According to HSE06, ZnYAsO (R-3m, rhombohedral) has a computed electronic band gap of 1.48 eV. Measurements on ZnYAsO (P4/nmm) find a band gap of 1.9 eV (optical).
At the HSE06 level, Mg2NaIO6 (Pnnm, orthorhombic) shows a computed electronic band gap of 4.47 eV.
At the LDA level, the Pd-Zn-Bi compound Pd9ZnBi2 (P4/mmm, tetragonal) shows a density of states within about 0.4 eV of the Fermi energy of 0.504 states/eV per atom.
At the r2SCAN level, Rh5B4 (P63/mmc) shows a total magnetic moment per atom of 0.00 μB per atom.
According to r2SCAN, the Ti-Zn-Ga compound Ti2Zn2Ga (Cmmm, orthorhombic) has a spectral width of the indefinite-permittivity range of 0.00 eV and a mean ε2 over 800–2500 nm (interband only, no Drude term) of 42.
At the r2SCAN+U level, V4Cu2CaBa4F28 (C2, monoclinic) (remark: the magnetic order is undecided) shows a total magnetic moment per atom of 0.10 μB per atom.
According to r2SCAN, Cs2KBaPb2Po(CO3)2F3 (P3m1) has a cell volume per atom of 21.9 Å^3/atom.
According to PET-MAD-S 1.6 (machine-learned potential), RbCsGeCl4 (I4mm, tetragonal) (uniaxial strain ε = +1% along [110]) has a lowest q = 0 optical phonon frequency ν_opt (minus sign if imaginary) of -112.5 1/cm.